Simulation summary

According to r²SCAN+D4, NH₄PCl₄ (space group C2/m, monoclinic) has a theoretical density of 1.56 g cm⁻³ and a decomposition energy (negative if stable) of 26 meV/atom.
At the r²SCANh level, FeOsO4 (space group I41md) shows a calculated minimum vertical gap between the valence and conduction bands of 1.17 eV and a theoretical density of 8.14 g cm⁻³.
At the PET-MAD, harmonic (on a structure that the potential relaxed and DFT didn't) level, BaPdH2 (space group P4/mmm) (element: H) shows a minimum optical mode frequency at Γ from a machine-learning force field (MLFF, imaginary modes negative) of 102 cm^-1, a ML-potential frequency of the top Gamma-point phonon excluding the LO shift of 936 cm^-1, a minimum phonon frequency over cell-doubling q-points with a machine-learned interatomic potential (negative values denote imaginary frequencies) of -638 cm^-1, a MLIP minimum phonon frequency ω_min (negative if imaginary, otherwise 0) of -638 cm^-1 and a highest phonon wavenumber calculated with a machine-learning force field of 947 cm^-1.
According to DFT (r2SCAN), TiBaO₃ (space group C222₁, orthorhombic) has a theoretical density of 5.66 g cm⁻³ and an E_coh per atom of 6.43 eV atom⁻¹. In the lab, TiBaO3 (P4mm) shows a density of 6.04 g/cm³.
At the r²SCAN+rVV10 level, Na₅KH₅F (space group C2/m, monoclinic) shows a formation energy of -0.71 eV atom⁻¹.
According to r²SCAN+rVV10, MoGeB (space group Cmcm) has a formation energy of -0.07 eV atom⁻¹.
According to the Bethe-Salpeter equation (on r²SCAN's bands, from G0W0's gap), rhombohedral NaAsF6 (space group R-3) (gap: G0W0) has a calculated first bright exciton energy (based on the G0W0 gap) of 8.89 eV.
At the DFT (PBE) level, In₂ZnS₄ (space group Imma, orthorhombic) shows a volume per atom of 22.3 Å3/atom. Measurements on In2ZnS4 (R3m) find a volume of 22.65 Å³/atom (diffraction).